YTiNbO6 (space group P21/c) was studied in HSE06, where its calculated band gap equals 4.95 eV. trigonal Rb2PbSnSb2 (space group P3m1) was studied in HSE06, where its calculated band gap equals 0.55 eV. orthorhombic LaLuAg2Cu2Zn6 (space group Imm2) (ε_biax = -1.6% in the (010) plane) was studied in HSEsol, where its calculated band gap equals 0.00 eV. rhombohedral TiBe3 (space group R-3m) was studied in r2SCAN, where its calculated band gap equals 0.00 eV. Within HSE06, Cs3TbF6 (space group Fm-3m) (remark: 4f levels left out) is found to have a calculated band gap of 7.70 eV. cubic Ba2CrNbO6 (space group Fm-3m) (+1.6% uniaxial deformation along [111]) was studied in WC (remark: not the ground state), where its calculated band gap equals 0.64 eV. Ti3ON (space group Imm2) (no spin) was studied in r2SCAN, where its calculated band gap equals 0.00 eV. Within r2SCAN, hexagonal SrAl2O4 (space group P6_3) is found to have a calculated band gap of 4.80 eV. In the lab, SrAl2O4 (P21) shows an optical gap of 6.5 eV (onset of fundamental absorption in VUV spectra). monoclinic Tl2InTaCl8 (space group P2/m) was studied in r²SCAN+rVV10, where its calculated band gap equals 0.91 eV. Within HSE06, tetragonal Fr2KMn2F7 (space group I4/mmm) is found to have a calculated band gap of 4.69 eV. ZrWO4 (space group I41/amd) was studied in HSE06, where its calculated band gap equals 2.49 eV. orthorhombic NbRhGe (space group Pnma) was studied in HSE06, where its calculated band gap equals 0.00 eV. Within HSE06, orthorhombic K2HI2O6Cl (space group Pca2_1) is found to have a calculated band gap of 4.29 eV. La2Fe2SiGe3 (space group Pm) was studied in HSE06, where its calculated band gap equals 0.00 eV. Within HSE06, rhombohedral AlAsO3 (space group R-3) is found to have a calculated band gap of 5.54 eV. tetragonal Ba2CaIn2O6 (space group I4/mmm) was studied in HSE06, where its calculated band gap equals 2.29 eV. Within HSE06, rhombohedral SiSb (space group R3m) is found to have a calculated band gap of 0.55 eV. monoclinic Na2CuBi3ZrS8 (space group C2/m) was studied in PBEsol, where its calculated band gap equals 0.45 eV. Within HSE06, tetragonal ordered Rb0.25K0.75NaS (space group I4mm) (under +3.6% shear between [100] and [001]) is found to have a calculated band gap of 3.48 eV. Within r²SCANh, tetragonal MnPo (space group P4/nmm) is found to have a calculated band gap of 2.14 eV. Within r2SCAN, SrHgO2 (space group R-3m) is found to have a calculated band gap of 2.85 eV. Within HSE06, monoclinic C7H9Cl2GaN (space group C2/m) is found to have a calculated band gap of 4.19 eV. hexagonal YFeCo (space group P-6m2) was studied in HSE06, where its calculated band gap equals 0.00 eV. tetragonal MnAl2Sn (space group P4_2/mnm) was studied in r2SCAN, where its calculated band gap equals 0.00 eV.